At the HSE06 level, Pb2CaMoO6 [C2/m] shows a computed smallest direct gap of 2.854 eV.

At the PBEsol0 level, orthorhombic barium disilicide (+0.8% biaxial strain in the (010) plane) shows a computed smallest direct gap of 2.116 eV. When BaSi2 (Pnma) is measured, the smallest direct gap is 1.39 eV (film, 500 nm, 295 K, direct absorption edge from photocurrent spectrum).